Within HSE06, Co<sub>3</sub>GeMn<sub>2</sub> (P-3m1) (P = 6 GPa) (remark: doubtful: the cell isn't fully relaxed) is found to have a magnetic moment per atom of 1.89 μ_B/atom.
K5V3Cl12 (P-62m) was studied in r2SCAN+U+rVV10, where its magnetic moment per atom equals 0.40 μ_B/atom.
CoCrLa<sub>2</sub>O<sub>6</sub> (R-3) was studied in PBEsol+U, where its magnetic moment per atom equals 0.70 μ_B/atom.
Cs<sub>3</sub>La<sub>2</sub>PuS<sub>6</sub> (C2/m) was studied in r2SCAN+rVV10, where its magnetic moment per atom equals 0.42 μ_B/atom.
Within PBEsol, CoFeNi<sub>2</sub> (P4/mmm) (ε<sub>biax</sub> = +1% in the (001) plane) is found to have a magnetic moment per atom of 1.39 μ_B/atom.
Ir<sub>3</sub>Ti<sub>4</sub>V(100) surface (I4/mmm) (slab thickness = 6.5 Å) was studied in HSE06, where its magnetic moment per atom equals 0.47 μ_B/atom.
Hf3Pt4Sb4 (P-43m) was studied in r²SCAN, where its magnetic moment per atom equals 0.00 μ_B/atom.
Co<sub>2</sub>Ru<sub>5</sub> (Cmcm) was studied in r²SCAN (remark: the magnetic order is undecided), where its magnetic moment per atom equals 0.57 μ_B/atom.
Mn<sub>3</sub>SeTe<sub>3</sub>Zn (P3m1) was studied in MS2, where its magnetic moment per atom equals 1.87 μ_B/atom.
TiBe12 (I4/mmm) was studied in vdW-DF3-opt2, where its magnetic moment per atom equals 0.00 μ_B/atom.
Within PBEsol, hexagonal InNi<sub>3</sub> (P = 12 GPa) is found to have a magnetic moment per atom of 0.11 μ_B/atom.
manganese orthostannate (Imma) was studied in r2SCAN+U, where its magnetic moment per atom equals 0.00 μ_B/atom. In the lab, Mn2SnO4 (inverse spinel, Fd-3m) shows a saturation moment per atom of 0.0529 μB (low temperature, canted spins).
Ga<sub>7</sub>Pt<sub>3</sub> (Im-3m) was studied in r²SCAN, where its magnetic moment per atom equals 0.00 μ_B/atom.
Mg<sub>2</sub>MnN<sub>4</sub>Zr (P2/m) was studied in LAK, where its magnetic moment per atom equals 0.38 μ_B/atom.
Within r²SCAN, Ag3Cu2F7 (I4/mmm) is found to have a magnetic moment per atom of 0.00 μ_B/atom.
Within PBEsol, Co<sub>2</sub>PdTa (Pmmn) is found to have a magnetic moment per atom of 0.20 μ_B/atom.
Within r2SCAN+U, BaO<sub>9</sub>V<sub>7</sub> (P4/mmm) is found to have a magnetic moment per atom of 0.00 μ_B/atom.
Sn₄AuNi₃Ce₂ (#115) was studied in r²SCAN, where its magnetic moment per atom equals 0.00 μ_B/atom.
CoGeU (P6<sub>3</sub>/mmc) was studied in r²SCAN, where its magnetic moment per atom equals 0.83 μ_B/atom. As measured, CoGeU (orthorhombic TiNiSi-type, Pnma) has a saturation moment per atom of 0.02333 μB (2 K, magnetization).
Cu2CoSiS4 (I-42m) was studied in r2SCAN+rVV10, where its magnetic moment per atom equals 0.00 μ_B/atom.
FePd2Ag (P4/mmm) was studied in PBEsol, where its magnetic moment per atom equals 0.88 μ_B/atom.
Sr2CrNbO6 (C2/m) was studied in TASK (remark: not the ground state), where its magnetic moment per atom equals 0.30 μ_B/atom.
ClEuH<sub>2</sub>O<sub>2</sub> (P2<sub>1</sub>/m) was studied in r²SCAN, where its magnetic moment per atom equals 1.00 μ_B/atom.
Within r²SCAN, NaNp<sub>2</sub>PdS<sub>4</sub> (Cmcm) is found to have a magnetic moment per atom of 0.88 μ_B/atom.